DFT results

TaMo5 [C2/m] | r2SCAN+rVV10 | average volume per atom: 15.9 Å3/atom
Pt3NiRu4P4 [P-43m] | PBEsol | average volume per atom: 13.9 Å3/atom
Ga2InPd9 [P4/mmm] | r2SCAN | average volume per atom: 15.1 Å3/atom
WIr2Pt4 [C2/m] | r2SCAN | average volume per atom: 15.0 Å3/atom
BiPd9Fe2 [I4/mmm], pressurized to 5 GPa | PBEsol (remark: not the ground state) | average volume per atom: 14.6 Å3/atom
ZnMg3O4 [I-42m] | PET-MAD-S 1.6 (machine-learned potential) | average volume per atom: 11.8 Å3/atom
Cu2YLaO4 [P-3m1] | TM | average volume per atom: 16.7 Å3/atom
CdAs2 [I4_122], -2% equibiaxial strain in (001) | LDA | average volume per atom: 23.5 Å3/atom
BaSrSn [Pnma] | r2SCAN | average volume per atom: 41.5 Å3/atom
K2NiF4-type Rb2ZnF4 [I4/mmm] | PBEsol | average volume per atom: 16.6 Å3/atom
Pd4Se [Fdd2] | r2SCAN | average volume per atom: 16.0 Å3/atom
MoPt2-type VPt2 [Immm] | r2SCAN | average volume per atom: 14.6 Å3/atom [expt.: volume = 14.39 Å³/atom (diffraction)]
Zr2IrAu [Pmc21] | r2SCAN | average volume per atom: 19.4 Å3/atom
PdBaRbF6 [Imma] | r2SCAN | average volume per atom: 19.1 Å3/atom
Cs3LaPu2S6 [C2/m] | r2SCAN+rVV10 | average volume per atom: 30.9 Å3/atom
Ba2BiTaO6 [R-3] | r2SCAN | average volume per atom: 15.8 Å3/atom